Calculated properties

Li2TiO3 (Imm2) by r2SCAN -> a 2.912 angstrom, unit-cell edge length b 8.871 angstrom, lattice parameter c 3.986 angstrom, density ρ 3.539 g cm⁻³, average distance from each atom to its closest neighbor 1.939 angstrom; vs experiment: Li2TiO3 (C2/c): density = 3.46 g/cm³
CeMg2Si2-type BaPd2As2 by G0W0 from r2SCAN -> inelastic lifetime τ of 2 eV electrons in the G0W0 approximation 11.1 fs, G0W0 electron inelastic mean free path at 2 eV 7.2 nm, G0W0 electron inelastic mean free path at 5 eV 1.71 nm, G0W0 hole lifetime at 2 eV 6.0 fs, hot-hole inelastic mean free path λ_h at 2 eV from one-shot GW 1.2 nm
BaAuCuGe2 (I-4m2) by LAK -> ΔE_f -0.36 eV/atom
Y4AsTeSe2 (P2/m) by r2SCAN+rVV10 -> visible light transmittance of a 10 nm film 73 %, spectral width of the hyperbolic regime 0.13 eV, interband ε_2 averaged over 800–2500 nm 13
rock-salt AgF (Fm-3m) by r2SCAN -> volume per atom 14.9 A^3/atom; vs experiment: volume = 14.89 Å³/atom (diffraction)
monoclinic ZrO2 (P21/c), Ge on Zr's site next to Ta on Zr's site by HSE06 (remark: some electrons of Ge_Zr–Ta_Zr(-2) may be the host's own) -> binding energy (isolated defects minus complex) for (Ge_Zr–Ta_Zr)^{-2} formed from Ge_Zr^{-2} + Ta_Zr^{0} 0.12 eV
cubic HoTe(100) deposited on orthorhombic ScAlN2(010) [wurtzite (10-10)] by r2SCAN+rVV10 -> shortest film–substrate distance 2.23 angstrom, interface dipole potential step ΔV 1.64 eV
Na2CuP (Cmcm), electrons by r2SCAN + spin-orbit coupling (remark: The undoped crystal's own electrons and holes change the coefficient by 10 μV/K or more up to 10¹⁸ per cm³ at 900 K, and the second set's often at heavier doping and lower temperature too. Those values hang on the gap, and on giving electrons and holes the same relaxation time. r2SCAN usually makes a gap too narrow. HSE06 gives these bands a gap of 1.31 eV) -> peak thermoelectric power factor per relaxation time at 300 K 9.1 ×10¹⁰ W/(m K² s), peak thermoelectric power factor per relaxation time at 600 K 31 ×10¹⁰ W/(m K² s), peak thermoelectric power factor per relaxation time at 900 K 56 ×10¹⁰ W/(m K² s)
Zr2Ag3Ge (Pmm2) by r2SCAN -> volume per atom 18.5 A^3/atom
LaMgNiSn2 (P4/nmm) by r2SCAN -> lightness (L*) 76, a* 1, b* value 5, chroma (C*_ab) 5
YCrF5 (P2_1/c) by r2SCAN+U -> electron effective mass along a 2.8 m₀, electron m* (∥ b) 3.1 m₀
HfTi3Cr3N7 (I4mm), substitutional oxygen on the nitrogen site (ON) (site 6 of 7), 14.3% O doping by PBEsol+DMFT (remark: not the ground state) -> largest long-lived d-shell local moment in the paramagnetic state 3.804 μ_B, maximum short-time (τ = 0) d-shell moment 3.909 μ_B